## potassium thallium chromium chloride KTl2CrCl6 (R-3, #148)
r2SCAN results
theoretical density: 4.14 g/cm^3
cohesive energy: 3.18 eV atom⁻¹

## RbPbIO6 (P6_322, #182)
r2SCAN+rVV10 results
theoretical density: 5.42 g/cm^3
energy relative to the most stable decomposition products: 47 meV per atom
cohesive energy: 3.39 eV atom⁻¹

## 3C-GaP
PBEsol results
bulk modulus K: 85 GPa
observed: bulk modulus 89 GPa (cubic)

## potassium iron chloride K2FeCl6 (Fm-3m, #225)
r2SCAN+U+rVV10 results
V/N: 24.4 Å³/atom

## yellow-phase CsSnI3
r2SCAN+rVV10 results
average effective mass of the heavier carrier: 1.07 m_e

## ScU2B3N3 (Cmcm, #63)
r2SCAN results
largest atomic magnetic moment: 1.39 μ_B
saturation magnetization: 0.00 T
magnitude of the spin polarisation P at the Fermi energy: 0.0 %
ferromagnetic stabilization energy relative to the lowest competing magnetic order: -8.2 meV per magnetic atom

## Sr-Pt-Ga compound SrPtGa3 (Cmcm, #63)
r2SCAN results
theoretical density: 8.12 g/cm^3
energy relative to the most stable decomposition products: -31 meV per atom
cohesive energy: 3.96 eV atom⁻¹
DOS at E_F: 0.26 per eV per atom

## Ta (Im-3m, #229)
RPBE results
theoretical band-gap energy: 0.00 eV
observed: band gap 0 eV (a metal, no gap)